Computed values

At the DFT (r2SCAN) level, the (100) surface plane of orthorhombic Tm<sub>3</sub>Os (space group Pnma, no. 62) (2 Tm termination above Os) shows a surface energy of 1.2 J/m2.

According to PET-MAD-S 1.6 (machine-learned potential), tetragonal FrLiHgSe<sub>2</sub> (space group I-4m2, no. 119) has a shear modulus (Hill average) of 14.85 GPa, a Young's modulus (Hill average) of 37.12 GPa, a Poisson's ratio (Hill average) of 0.249, a longitudinal speed of sound in a polycrystal of 2.626 km/s, a transverse speed of sound in a polycrystal of 1.517 km/s and an elastic Debye temperature of 160.9 K.

According to r2SCAN+U, rhombohedral Zn<sub>2</sub>MnNpO<sub>6</sub> (space group R-3, no. 148) has a hole mass (in the ab plane) of 1.6 m_e and a hole mass (along c) of 0.93 m_e.

At the r2SCAN+rVV10 level, monoclinic Sb<sub>2</sub>AsS<sub>2</sub>(20-1) covered by cubic AgCl(110) shows a work of separation of 0.54 J/m², a shortest distance across of 2.59 Å and an interface dipole of 1.46 eV.

At the r2SCAN+rVV10, against HSE06's band edges level, a tellurium atom occupying a chlorine lattice site in triclinic NbSe<sub>2</sub>Cl<sub>2</sub> (space group P-1, no. 2) shows a defect's acceptor level, above the valence-band top of 1.10 eV and a defect's deepest level, from the nearer band edge of 0.78 eV.

At the hybrid DFT (HSE06) level, kesterite CuAgZnSnS<sub>4</sub> shows an energy of formation of -0.5 eV/atom.

According to DFT (r2SCAN), tetragonal YPd<sub>15</sub>Bi<sub>4</sub> (space group P4/mmm, no. 123) has a mean Bader charge (Y) of 1.75 e, a mean Bader charge (Pd) of -0.29 e and a mean Bader charge (Bi) of 0.66 e.

According to r2SCAN+U, YbTi(PO4)2 (space group C2/m) has a states at the Fermi level per eV per atom of its element (Yb 5d) of 0.009, a states at the Fermi level per eV per atom of its element (Yb 4f) of 2.68, a states at the Fermi level per eV per atom of its element (Ti 3d) of 1.14, a states at the Fermi level per eV per atom of its element (P 3p) of 0.006 and a states at the Fermi level per eV per atom of its element (O 2p) of 0.024.

At the r2SCAN+rVV10 level, WO2I2 (space group P4/mmm) shows a states at the Fermi level of 0.17 per eV per atom.

At the DFT (r2SCAN) level, a random substitutional alloy of Pt<sub>3</sub>In<sub>0.75</sub>Zn<sub>0.25</sub> (space group Pm-3m, no. 221) shows a volume of 16 Å³/atom.

According to DFT (r2SCAN), orthorhombic ZrSiAs (space group Pnma, no. 62) has a reflectance (450 nm) of 49 %, a reflectance (550 nm) of 47 %, a reflectance (633 nm) of 45 % and a reflectance (650 nm) of 45 %.

At the DFT (r2SCAN) level, tetragonal Mg<sub>3</sub>GeO<sub>5</sub> (space group P4/nmm, no. 129) shows a calculated least direct gap of 3.74 eV.

According to DFT (r2SCAN), double perovskite NaCa<sub>2</sub>IO<sub>6</sub> (evaluated at temperature T = 600 K) has a cubic forces at classical thermal displacements percent of harmonic of 20, a four phonon percent of heat carrying phonons scattering of 19 and a tunnelling percent of conductivity of 38.

According to hybrid DFT (HSE06), triclinic MnCr<sub>2</sub>V<sub>3</sub>(PO<sub>4</sub>)<sub>6</sub> (space group P1, no. 1) has a sizes of the largest moments within atomic spheres (Mn) of 4.11 μB, a sizes of the largest moments within atomic spheres (Cr) of 2.56 μB and a sizes of the largest moments within atomic spheres (V) of 1.50 μB.

According to DFT (r2SCAN), the (001) surface of TaW (space group Imma) (ending in Ta over W) has a tensile surface stress averaged over directions of 3.8 N/m.

At the B3PW91 level, LaGaH4F2 (space group I4/mmm) (on the lattice of LuGaH4F2) shows a calculated smallest direct gap of 4.005 eV.

At the DFT (r2SCAN) level, tetragonal Ag<sub>2</sub>CaSnS<sub>4</sub> (space group I-42m, no. 121) shows an energy of formation of -0.8 eV/atom.

At the DFT (r2SCAN) level, tetragonal Sr<sub>2</sub>PtCu<sub>3</sub>Ge<sub>4</sub> (space group P-4m2, no. 115) shows a unscreened plasma energy of free electrons of 5.38 eV, a least unscreened plasma energy over polarisations of 3.34 eV, a lowest plasmon of 14.01 eV, a plasmonic quality −ε1/ε2 at 633 nm of 1.0, a sunlight absorbed by an opaque piece of 34 % and a daylight through a 10 nm film of 45 %.

At the DFT (r2SCAN) level, monoclinic BaMg<sub>2</sub>Al<sub>2</sub>N<sub>4</sub> (space group Cm, no. 8) shows an elastic constant (C11) of 235 GPa, an elastic constant (C12) of 87.2 GPa, an elastic constant (C13) of 73.7 GPa, an elastic constant (C22) of 272 GPa, an elastic constant (C23) of 89.1 GPa and an elastic constant (C33) of 228 GPa.

According to SevenNet-0 (machine-learned potential), monoclinic Ba<sub>4</sub>Cu<sub>2</sub>S<sub>5</sub>O (space group C2/m, no. 12) (remark: without LO-TO splitting) has a top optical phonon of 314 cm-1.

At the DFT (r2SCAN) level, hexagonal Zr<sub>3</sub>Pd<sub>2</sub>CuAl<sub>3</sub> (space group P-62m, no. 189) shows a field gradient Vzz (Al) of -1.29 ×10²¹ V/m², a field gradient's asymmetry (Al) of 0.67, a quadrupole coupling size (Al) of 4.56 MHz and a highest NQR line (Al) of 1.28 MHz.

At the DFT (r2SCAN) level, kappa-Al<sub>2</sub>O<sub>3</sub> shows a mean on site force constant (Al) of 367 N/m and a mean on site force constant (O) of 305 N/m.

At the DFT (r2SCAN) level, Ti3Sb (space group Pm-3n) shows a density of 6.17 g/cm³, an energy above competing phases of -31 meV/atom, a cohesive energy of 4.59 eV/atom and a states at Fermi level of 0.64 per eV per atom.

According to DFT (r2SCAN), cubic HfMnCo<sub>4</sub> (space group F-43m, no. 216) has a plasma frequency of 4.01 eV, a rms Fermi velocity of 2.70 ×10⁵ m/s, a resistivity times mean free path of 10.2 ×10⁻¹⁶ Ω m² and a spin polarisation of current of 31 %.

According to r2SCAN+U, the (110) surface plane of monoclinic LuMoO<sub>4</sub> (space group C2/c, no. 15) (LuO termination above O, from the bulk band edges) has a surface electron affinity of 2.7 eV.

At the r2SCAN+rVV10 level, C13H17NO (space group P21) shows an energy above hull of 100 meV/atom, a cohesive energy of 4.78 eV/atom and a density of 1.27 g/cm³.

According to r2SCAN+rVV10, the (100) surface plane of monoclinic Zr<sub>2</sub>Te (space group C2/m, no. 12) (Te termination above Zr) has a work function of 4.0 eV.

According to r2SCAN with spin–orbit coupling, mobile electrons in monoclinic NaZn(CO<sub>3</sub>)(OH) (space group Pc, no. 7) has a Seebeck coefficient at 300 K (doping 1e+18 per cm³) of -410 μV/K, a Seebeck coefficient at 300 K (doping 1e+19 per cm³) of -219 μV/K and a Seebeck coefficient at 300 K (doping 1e+20 per cm³) of -71 μV/K.

At the DFT-PBEsol level, orthorhombic Rb<sub>2</sub>PtSe<sub>2</sub> (space group Immm, no. 71) (ε<sub>biax</sub> = +1.2% in the (100) plane) (remark: without LO-TO splitting) shows a top optical phonon of 218 cm-1.

At the MS1 level, a nanosheet of monoclinic NbWS<sub>3</sub>Se (space group P2<sub>1</sub>/m, no. 11) (2 monolayers) shows a work function of 5.7 eV.

According to GW (G0W0@r2SCAN), zincospiroffite (Zn<sub>2</sub>Te<sub>3</sub>O<sub>8</sub>) (start: r²SCAN) has a calculated band gap of 5.5 eV. In experiments on it, the band gap is 3.75 eV (single crystal, optical absorption).

According to DFT (r2SCAN), triclinic TmSc<sub>3</sub>(BO<sub>3</sub>)<sub>4</sub> (space group P-1, no. 2) has an energy above hull of 10 meV/atom and a density of 4.33 g/cm³.